When Fe1 O3 (space group C2/m) is calculated with r2SCAN+U+rVV10, the electric field gradient (EFG) Vzz at iron nuclei is 8.61 ×10²¹ V/m² and the (Vxx − Vyy)/Vzz at the Fe site is 0.71.
When Ca2 Co1 O6 Rh1 (space group P-1) is calculated with HSE06, the calculated minimum vertical gap between the valence and conduction bands is 0.87 eV.
We ran r²SCAN on KCdP (space group P-6m2) and found that its enthalpy of formation is -0.5 eV per atom.
When Ca2 Ge2 O1 Sc2 (space group I4/mmm) is calculated with r²SCAN, the average QTAIM charge of Ca is 1.39 e, the average QTAIM charge of Sc is 1.60 e, the average QTAIM charge of Ge is -2.23 e and the average QTAIM charge of O is -1.51 e.
We ran r2SCAN+rVV10 with independent particles and HSE06's gap, at long wavelengths on N2 O3 Zr3 (space group Cmcm) and found that its independent-particle birefringence Δn in the long-wavelength limit is 0.302 and its index of refraction n(λ → ∞) at the independent-particle level is 2.23.
When Au1 Ga1 La2 (space group Amm2) is calculated with r²SCAN, the mean atomic volume is 28 Å³/atom.
We ran r2SCAN+rVV10 on Bi2 In1 Y1 (space group P4/mmm) and found that its absorption cross section per particle volume (C_abs/V) for a small sphere immersed in water, 400 to 700 nm is 16 μm²/μm³ and its absorption cross section per particle volume (C_abs/V) for a small sphere immersed in water, 700 to 1350 nm is 3.1 μm²/μm³.
We ran r2SCAN+rVV10 on Sn5Te7 (space group P-3m1) and found that its ν is 0.40, its ρ is 6.49 g/cc and its bulk modulus under hydrostatic loading is 32.4 GPa.
When Ag1 Cu1 Sc2 (space group P4/mmm) is calculated with r²SCAN, the 11 component of the elastic stiffness tensor in Voigt notation is 130 GPa, the 12 component of the elastic stiffness tensor in Voigt notation is 70.1 GPa, the 13 component of the elastic stiffness tensor in Voigt notation is 76.4 GPa, the 33 component of the elastic stiffness tensor in Voigt notation is 122 GPa, the 44 component of the elastic stiffness tensor in Voigt notation is 50.7 GPa and the 66 component of the elastic stiffness tensor in Voigt notation is 44.1 GPa.
We ran r²SCAN on CuAl5S8 (space group F-43m) and found that its square root of the per-axis mean-square displacement (MSD) of Cu at 298 K is 0.098 Å, its square root of the per-axis mean-square displacement (MSD) of Al at 298 K is 0.084 Å and its square root of the per-axis mean-square displacement (MSD) of S at 298 K is 0.077 Å.
We ran r²SCAN on Ir3 La7 (space group P6₃mc) (remark: metallic, and in good metals electrons carry most of the heat) and found that its B/G is 3.14, its speed of longitudinal sound waves is 2.88 km/s, its transverse sound velocity is 1.36 km/s, its average acoustic velocity is 1.53 km/s, its Debye temperature θD is 147 K and its minimum lattice thermal conductivity κ_min is 0.33 W/mK. Experiment gives it a Debye temperature of 163 K (hexagonal Th7Fe3-type, single crystal, calorimetric, heat capacity fit above Tc).
When Sc3 Se5 Y2 (space group R-3m) is calculated with r²SCAN, the electrical resistivity of a square nanowire 8 nm wide at 300 K (r2SCAN) is 72.0 μΩ cm.
When O4 Se3 Sm4 (space group Amm2) (temp. 600 K) is calculated with r²SCAN, the grain-interior phonon thermal conductivity parallel to a at 100 nm grain size is 2.4 W/mK, the lattice contribution to the thermal conductivity along b within one grain of size 100 nm is 3.0 W/mK and the lattice thermal conductivity along the c axis within a single 100 nm grain is 1.0 W/mK.
When substitutional gold on the palladium site (Au_Pd) in Al8 Pd4 Sr1 (space group C2/m) (site fraction 1/8) is calculated with r2SCAN+SOC (remark: doubtful: it includes the strain energy of another functional's geometry), the substitution energy E_sub is 0.8 eV.
We ran r2SCAN, against HSE06's band edges on substitutional lithium on the magnesium site (Li_Mg) in post-perovskite magnesium metagermanate and found that its energy of the defect's acceptor level (E_VBM = 0) is 1.34 eV and its energy separation between the deepest defect level and the nearest band edge is 1.34 eV.
We ran r²SCAN on Mg1 O6 Sb1 Sr2 (space group R-3) and found that its plasma energy ħω_p is 1.69 eV, its root-mean-square Fermi velocity is 1.77 ×10⁵ m/s, its bulk resistivity × electron mean free path is 33.4 ×10⁻¹⁶ Ω m², its ωp,min is 1.61 eV, its largest principal value of ωp is 1.82 eV and its resistivity scaling figure of merit ρλ for the best axis is 29.0 ×10⁻¹⁶ Ω m².
When ordered Ba₀.₂Ca₀.₈Zn (space group P4/mmm) is calculated with r²SCAN, the plasma energy ħω_p is 4.73 eV, the root-mean-square Fermi velocity is 6.00 ×10⁵ m/s, the bulk resistivity × electron mean free path is 14.9 ×10⁻¹⁶ Ω m², the ωp,min is 3.51 eV, the largest principal value of ωp is 5.23 eV and the resistivity scaling figure of merit ρλ for the best axis is 12.1 ×10⁻¹⁶ Ω m².
When electrons in LiNb3O8 (space group C2/c) is calculated with HSE06 + SOC, the thermopower at 600 K for a doping level of 1e+18 cm⁻³ is -693 μV/K, the thermopower at 600 K for a doping level of 1e+19 cm⁻³ is -495 μV/K, the thermopower at 600 K for a doping level of 1e+20 cm⁻³ is -298 μV/K and the thermopower at 600 K for a doping level of 1e+21 cm⁻³ is -114 μV/K.
We ran r²SCAN on AgMnTiS4 (space group Imma) and found that its Ti–S nearest-neighbor distance is 2.42 Å, its Mn–S nearest-neighbor distance is 2.44 Å and its Ag–S nearest-neighbor distance is 2.45 Å.
We ran r2SCAN + SOC on As1 Co1 Hf1 (space group Pnma) (remark: The undoped crystal's own electrons and holes change the coefficient by 10 μV/K or more up to 10²¹ per cm³ at 300 K, up to 10²¹ at 600 K and up to 10²¹ at 900 K, and the second set's often at heavier doping and lower temperature too. Those values, of which some even have their sign reversed, hang on the overlap, and on giving electrons and holes the same relaxation time. r2SCAN can close a real gap. HSE06 gives these bands no gap) and found that its conductivity-to-relaxation-time ratio (undoped, c direction, 300 K) is 10 ×10¹⁸ per Ω m s, its conductivity-to-relaxation-time ratio (undoped, c direction, 600 K) is 19 ×10¹⁸ per Ω m s and its conductivity-to-relaxation-time ratio (undoped, c direction, 900 K) is 27 ×10¹⁸ per Ω m s.
When conduction electrons in Be1 S2 Zn1 (space group Cm) is calculated with r2SCAN + SOC, the thermopower at 900 K for a doping level of 1e+18 cm⁻³ is -633 μV/K, the thermopower at 900 K for a doping level of 1e+19 cm⁻³ is -436 μV/K, the thermopower at 900 K for a doping level of 1e+20 cm⁻³ is -245 μV/K and the thermopower at 900 K for a doping level of 1e+21 cm⁻³ is -91 μV/K.
We ran r²SCAN on Ca3 O7 Ti2 (space group Imm2) and found that its max. EO coefficient rij is 25.7 pm/V, its max. electro-optic FOM (n³r) is 268 pm/V and its largest electro-optic n³r normalised to the permittivity along the field is 4.14 pm/V.
We ran HSE06 + SOC on conduction electrons in Au1 In1 S1 (space group P2₁/c) and found that its thermopower at 900 K for a doping level of 1e+18 cm⁻³ is -652 μV/K, its thermopower at 900 K for a doping level of 1e+19 cm⁻³ is -455 μV/K, its thermopower at 900 K for a doping level of 1e+20 cm⁻³ is -261 μV/K and its thermopower at 900 K for a doping level of 1e+21 cm⁻³ is -99 μV/K.
We ran r²SCAN on Al1 Co1 Nb6 (space group Pm-3) and found that its Nb 4d contribution to N(EF) in states per eV per Nb atom is 1.06, its Co 3d contribution to N(EF) in states per eV per Co atom is 0.59 and its Al 3p contribution to N(EF) in states per eV per Al atom is 0.22.
When C3 Hf2 W2 (space group C2/m) is calculated with r²SCAN, the calculated energy gap is 0.0 eV.
We ran HSE06 on C1 La1 Ti1 (space group Pmmn) and found that its DOS near EF (about ±0.2 eV) is 0.777 states/eV per atom.
When the boron–chlorine complex (B_C–Cl_C) in 4H-silicon carbide is calculated with HSE06, the net spin magnetic moment ms at defect charge +2 is 0 Bohr magnetons, the net spin magnetic moment ms at defect charge +1 is 1 Bohr magnetons, the net spin magnetic moment ms at defect charge 0 is 0 Bohr magnetons, the net spin magnetic moment ms at defect charge -1 is 1 Bohr magnetons and the net spin magnetic moment ms at defect charge -2 is 0 Bohr magnetons.
We ran r2SCAN with HSE06 band edges on a tantalum interstitial (Taᵢ) in N3 Sr2 Ta1 (space group C2/c) and found that its ZPL (e⁻ capture at q = +5) is 1.85 eV, its reorganisation energy λ for electron capture by a centre of charge +5 is 0.53 eV, its mean phonon energy Eph for capture of an electron by the +5 charge state is 46 meV, its S (Huang–Rhys, lower bound) for e⁻ capture at q = +5 is 11.5, its classical barrier height Eb for radiationless electron capture at defect charge +5 is 0.83 eV and its emission peak energy for radiative electron capture in charge state +5 is 1.32 eV.
We ran BEEF-vdW on Mn1 Ni3 (1 0 0) (space group I4/mmm) (film 3.5 angstroms in thickness) (remark: not the ground state) and found that its DOS near EF (about ±0.2 eV) is 1.218 states/eV per atom, its degree of spin polarisation around EF is -65.73 % and its highest spin moment of any atom is 3.907 Bohr magnetons.
We ran r2SCAN+rVV10 on MnVS4 (space group C2/m) and found that its net magnetic moment μ is 0.7 μB per atom.
We ran r²SCAN on In5 Mg2 Zr1 (space group I4/mmm) and found that its real part of the dielectric function at 633 nm is -12 and its imaginary part of the dielectric function at 633 nm is 28.
When Ba1 Mg4 Pd2 (space group P4₂/mnm) is calculated with r²SCAN, the absorption cross section per particle volume (C_abs/V) for a small sphere immersed in water, 400 to 700 nm is 24 μm²/μm³ and the absorption cross section per particle volume (C_abs/V) for a small sphere immersed in water, 700 to 1350 nm is 4.6 μm²/μm³.